According to DFT-r2SCAN, Na$_{2}$AuZn$_{3}$ (space group R$\bar{3}$m) has a volume per atom of 18.3 Å³ per atom.
At the r2SCAN+rVV10 level, YZrF$_{6}$ (space group Fm$\bar{3}$m) (uniaxially strained by +0.5% along [110]) shows a volume per atom of 19.5 Å³ per atom.
At the r2SCAN+U level, Cu$_{2}$Cr$_{2}$O$_{7}$ (space group Fdd2) shows a volume per atom of 12.2 Å³ per atom.
At the DFT-HSE06 level, Mg$_{4}$NiPdAl$_{2}$ (space group P$\bar{6}$m2) (SL with (m, n) = (3, 3)) shows a volume per atom of 17.4 Å³ per atom.
According to r2SCAN+U+rVV10, Fe3(O2)4(PO4)2 (space group P-1) has a volume per atom of 13.6 Å³ per atom.
According to DFT-r2SCAN, CsCe$_{2}$(PO$_{4}$)$_{3}$ (space group R$\bar{3}$c) has a volume per atom of 17.1 Å³ per atom.
At the DFT-r2SCAN level, Cu$_{6}$ScO$_{8}$ (space group Fm$\bar{3}$m) shows a volume per atom of 12.5 Å³ per atom.
According to rVV10, Hf$_{2}$NbTe$_{2}$ (space group I4/mmm) has a volume per atom of 24.9 Å³ per atom.
According to DFT-HSE06, TeO$_{2}$ (space group Ima2) has a volume per atom of 17.4 Å³ per atom. When TeO2 (P41212) is measured, the volume is 14.70 Å³/atom (diffraction).
According to DFT-r2SCAN, CsMg$_{2}$Cd$_{2}$P$_{3}$ (space group R$\bar{3}$m) has a volume per atom of 25.5 Å³ per atom.
According to DFT-r2SCAN, Yb$_{2}$Pd(BO$_{3}$)$_{2}$ (space group P$\bar{1}$) has a volume per atom of 11.6 Å³ per atom.
At the DFT-PBEsol level, Ga3AlP2SbAs (space group P1) shows a volume per atom of 22.7 Å³ per atom.